First-principles data

Q: What does hybrid DFT (HSE06) give for monoclinic Rb$_{2}$Sm$_{2}$ZrSe$_{6}$ [C2/m] (remark: 4f levels left out)?
A: The calculated band gap E$_{g}$ is 2.22 eV.

Q: What does hybrid DFT (HSE06) give for Mo5Ru3 [P4/mmm] (on the lattice of Ta5Ru3)?
A: The calculated band gap E$_{g}$ is 0.00 eV.

Q: What does DFT (r2SCAN) give for tetragonal Bi$_{2}$ZnO$_{6}$ [P4$_{2}$/mnm]?
A: The calculated band gap E$_{g}$ is 0.00 eV.
Experimentally, Bi2ZnO6 (P42/mnm) has a band gap of 1.8 eV (approximate, n-type conductor).

Q: What does DFT (r2SCAN) give for tetragonal Pd$_{3}$Al [P4/mbm]?
A: The calculated band gap E$_{g}$ is 0.00 eV.

Q: What does DD-r²SCANH give for trigonal Cd$_{2}$Al$_{2}$Se$_{3}$Te$_{2}$ [P-3m1]?
A: The calculated band gap E$_{g}$ is 2.16 eV.

Q: What does hybrid DFT (HSE06) give for cubic WGe [P2$_{1}$3]?
A: The calculated band gap E$_{g}$ is 0.00 eV.

Q: What does hybrid DFT (HSE06) give for triclinic Ag$_{2}$HgGeSe$_{2}$Te$_{2}$ [P1] (P1 chemical order, 67% hetero-pairs)?
A: The calculated band gap E$_{g}$ is 0.60 eV.

Q: What does rev-vdW-DF2 give for monoclinic ordered Hf$_{0.6}$Ti$_{0.4}$SSe [Cm]?
A: The calculated band gap E$_{g}$ is 0.00 eV.

Q: What does hybrid DFT (HSE06) give for ZnS [P3m1]?
A: The calculated band gap E$_{g}$ is 3.42 eV.
Experiment gives ZnS (phase not stated) a band gap of 3.8 eV (direct).

Task: estimate the DFT (r2SCAN) result for rhombohedral Sc$_{3}$ZrPd$_{4}$ [R-3m].
Answer: calculated band gap E$_{g}$ 0.00 eV

Q: What does hybrid DFT (HSE06) give for orthorhombic BiAs$_{3}$O$_{6}$ [P2$_{1}$2$_{1}$2$_{1}$]?
A: The calculated band gap E$_{g}$ is 3.44 eV.

Task: estimate the hybrid DFT (HSE06) result for tetragonal ordered In$_{0.2}$Ga$_{0.4}$Al$_{0.4}$P [I-4m2].
Answer: calculated band gap E$_{g}$ 2.08 eV

Task: estimate the r²SCAN+rVV10 result for triclinic C$_{30}$H$_{26}$N$_{12}$S$_{2}$ [P-1].
Answer: calculated band gap E$_{g}$ 0.53 eV

Q: What does GW (G0W0 from r²SCAN) give for BaCaGeS4 [P21/m] (-1% uniaxial strain along [100])?
A: The calculated band gap E$_{g}$ is 4.24 eV.

Task: estimate the DFT (r2SCAN) result for orthorhombic CaAmO(BO$_{3}$) [Pnma].
Answer: calculated band gap E$_{g}$ 0.39 eV

Task: estimate the HSEsol result for vacancy-ordered double perovskite Cs$_{2}$TeBr$_{6}$ [Fm-3m].
Answer: calculated band gap E$_{g}$ 2.59 eV
Experimentally, Cs2TeBr6 (Fm-3m) has an optical gap of 2.2 eV (optical).